First-principles data

With PET-MAD-S 1.6 (machine-learned potential), we obtain for ordered HgS<sub>0.2</sub>Se<sub>0.8</sub> in R3m, no. 160 a cell volume per atom of 29 Å^3/atom.

Calculations on YMnSbO in P4/nmm, no. 129 with r²SCAN+rVV10 yield a cell volume per atom of 19 Å^3/atom.

With r²SCAN+rVV10, we obtain for Zr<sub>2</sub>Co<sub>2</sub>BiSb in P-4m2, no. 115 a cell volume per atom of 19 Å^3/atom.

Experimentally, unstrained Ti2N (P42/mnm) has a volume of 12.37 Å³/atom (diffraction). With PBE, we obtain for ε-Ti2N in P42/mnm (+3.6% biaxial strain in the (001) plane) a cell volume per atom of 13 Å^3/atom.

With r2SCAN, we obtain for Li<sub>2</sub>MgPt<sub>4</sub>Zn in P-6m2, no. 187 a cell volume per atom of 15 Å^3/atom.

With r2SCAN, we obtain for AgFeSe2 in Pmc21 a cell volume per atom of 24 Å^3/atom.

Measurements on ZrO2 (P42/nmc) at ambient pressure find a volume of 11.16 Å³/atom (diffraction). Calculations on t-ZrO<sub>2</sub> (under 5 GPa pressure) with PET-MAD-S 1.6 (machine-learned potential) yield a cell volume per atom of 11 Å^3/atom.

Measurements on Cu (Fm-3m) find a volume of 11.81 Å³/atom (diffraction). With PBEsol, we obtain for Cu in Fm-3m a cell volume per atom of 11 Å^3/atom.

Calculations on Nb<sub>2</sub>C in P-3m1, no. 164 (under 6 GPa pressure) with r2SCAN yield a cell volume per atom of 14 Å^3/atom.

With PBEsol, we obtain for ZrInN2 in P4/nmm (2 + 2 superlattice) a cell volume per atom of 12 Å^3/atom.

With HSE06, we obtain for RbScW<sub>2</sub>O<sub>8</sub> in P-3m1, no. 164 a cell volume per atom of 19 Å^3/atom.

With PBEsol, we obtain for Sr2RhIr3 in R-3m a cell volume per atom of 19 Å^3/atom.